Computed values

- orthorhombic Bi2NpO6 (Pnnm): HSE06 calculated band gap 2.9 eV
- Na2NpPuN4 (P2/m), at 300 K: r²SCAN frequency below which heat is carried in 100 nm grains (50%) 82 cm-1, frequency below which heat is carried in 100 nm grains (90%) 222 cm-1
- hexagonal WMo2Te6 (P-6m2): r2SCAN+rVV10 mean Bader charge (W) 0.73 e, mean Bader charge (Mo) 0.68 e, mean Bader charge (Te) -0.35 e
- monoclinic C6H10N2S2 (C2/c): HSE06 calculated band gap 2.8 eV
- triclinic FeTiF6 (P-1): r2SCAN+U percent change of axes for 1 percent of volume (a) 0.57, percent change of axes for 1 percent of volume (b) 0.53, percent change of axes for 1 percent of volume (c) 0.10
- trigonal Ti4WIr (P-3m1): r²SCAN permittivity at 633 nm (ε1) -0.13, permittivity at 633 nm (ε2) 30
- I4/mmm MoSi2(110) on Fm-3m Co2MnAl(111): r2SCAN+rVV10 work of separation 4.50 J/m², shortest distance across 2.15 Å, contact potential -0.04 eV
- Ag4ZrSe4 (I-42m), holes: r2SCAN + SOC Seebeck coefficient at 300 K (doping 1e+18 per cm³) 594 μV/K, Seebeck coefficient at 300 K (doping 1e+19 per cm³) 397 μV/K, Seebeck coefficient at 300 K (doping 1e+20 per cm³) 216 μV/K, Seebeck coefficient at 300 K (doping 1e+21 per cm³) 85 μV/K
- monoclinic CaAl2TeO6 (C2/c): r²SCAN volume 13 Å³/atom
- TaV2 contact on silicon(111): r2SCAN with HSE06 band edges (remark: this method failed its lab check) electron barrier 0.38 eV, hole barrier 0.74 eV
- orthorhombic Sr2MgPd2Al (Ibam): r²SCAN colour CIELAB (L*) 86, colour CIELAB (a*) -3, colour CIELAB (b*) 14, colour CIELAB (C*) 14
- monoclinic SnNS (P2_1/c), electrons in the conduction band: r2SCAN + SOC Seebeck coefficient at 300 K (doping 1e+18 per cm³) -504 μV/K, Seebeck coefficient at 300 K (doping 1e+19 per cm³) -307 μV/K, Seebeck coefficient at 300 K (doping 1e+20 per cm³) -132 μV/K
- rhombohedral MgZnTi2O6 (R3): r²SCAN bulk over shear modulus 2.30, longitudinal sound speed 8.03 km/s, transverse sound speed 4.21 km/s, mean sound speed 4.71 km/s, Debye temperature 645 K, minimum lattice thermal conductivity 1.9 W/(m K)
- monoclinic Ca3Co2O6 (C2/c): r2SCAN+U highest mode slope 4.4 cm-1/GPa, highest mode Gruneisen parameter 0.97, least Gruneisen parameter of modes from 50 cm-1 -2.2, bulk modulus 143 GPa; vs measured: Ca3Co2O6 (R-3c): bulk modulus = 154 GPa (powder, 295 K, synchrotron XRD in a diamond anvil cell to 32 GPa)
- alpha-PbO2-type GeO2: HSE06 formation energy -1.7 eV/atom; vs measured: GeO2 (amorphous): formation enthalpy = -540 kJ/mol
- tetragonal Zr3SiO8 (I-42m), silicon self-interstitial (Si_i), in the growth that favours it most: r2SCAN with HSE06 band edges (remark: further charges may be stable) formation energy with Fermi level in mid gap 0.26 eV
- monoclinic CsHSO4: r²SCAN energy above hull 0.0 meV/atom, cohesive energy 4.15 eV/atom, density 3.32 g/cm³; vs measured: density = 3.352 g/cm³ (289 K)
- monoclinic C12H22CaO14 (C2): r2SCAN and r2SCAN+rVV10 (remark: signs depend on the cell's orientation) ions' part of the Pockels coefficient (r22) 0.85 pm/V, ions' part of the Pockels coefficient (r43) 0.30 pm/V, ions' part of the Pockels coefficient (r61) -0.34 pm/V, ions' part of the Pockels coefficient (r52) -0.16 pm/V, ions' part of the Pockels coefficient (r32) 0.08 pm/V, ions' part of the Pockels coefficient (r41) 0.10 pm/V
- orthorhombic Cu10InPb (Pmmm): r²SCAN density 9.867 g/cm³, mean distance to the nearest neighbour 2.556 Å, lattice constant a 3.878 Å, lattice constant b 3.902 Å, lattice constant c 10.65 Å, mean distance from Cu to its 12 nearest neighbours 2.665 Å
- cubic CrFeAl2 (Fm-3m): r²SCAN shear modulus 96.0 GPa, Young's modulus 230 GPa, Poisson ratio 0.20, density 5.23 g/cm³, hydrostatic bulk modulus 127 GPa, universal anisotropy index 1.1
- cubic Si5P6H14 (I2_13): r²SCAN net magnetic moment 0.0 μB/atom
- tetragonal MgNi2PdN (P4/mmm): r²SCAN states at the Fermi level per eV per atom of its element (Ni 3d) 0.88, states at the Fermi level per eV per atom of its element (Pd 4d) 0.14, states at the Fermi level per eV per atom of its element (N 2p) 0.47
- HfZrO4 (Cmmm), electrons: r2SCAN + SOC Seebeck coefficient at 300 K (doping 1e+18 per cm³) -611 μV/K, Seebeck coefficient at 300 K (doping 1e+19 per cm³) -413 μV/K, Seebeck coefficient at 300 K (doping 1e+20 per cm³) -222 μV/K, Seebeck coefficient at 300 K (doping 1e+21 per cm³) -71 μV/K
- orthorhombic PrNi2Pd2Al (Cmmm): phonons alone in r2SCAN, at 300 K mean free path of electrons at 300 K in r2SCAN 14.5 nm
- trigonal KInUCl6 (P-31c): HSE06 calculated band gap 2.9 eV
- tetragonal CaAuAl (P4/nmm): r²SCAN absorption of a small sphere in water (400 to 700 nm) 19 μm²/μm³, absorption of a small sphere in water (700 to 1350 nm) 5.2 μm²/μm³
- ZnSnAs2 (P-4m2): r2SCAN+rVV10 bulk modulus 66 GPa
- orthorhombic Pd3CuAu2 (Cmmm): r²SCAN absorption of a small sphere in water (400 to 700 nm) 20 μm²/μm³, absorption of a small sphere in water (700 to 1350 nm) 4.8 μm²/μm³
- In2Al2N3P (Cm), +1.5% uniaxial strain along [001]: r²SCAN lowest optical phonon at the zone centre (negative if imaginary) 91.46 cm⁻¹
- wurtzite BAs (P6_3mc), mobile holes (h⁺): r2SCAN + SOC Seebeck coefficient at 600 K (doping 1e+18 per cm³) 480 μV/K, Seebeck coefficient at 600 K (doping 1e+19 per cm³) 290 μV/K, Seebeck coefficient at 600 K (doping 1e+20 per cm³) 136 μV/K
- cubic PdP3 (Im-3), neutral missing phosphorus atom (v_P), P-rich: r²SCAN formation energy 1.4 eV
- ZnSi23 (Pm-3n): HSE06 calculated band gap 1.1 eV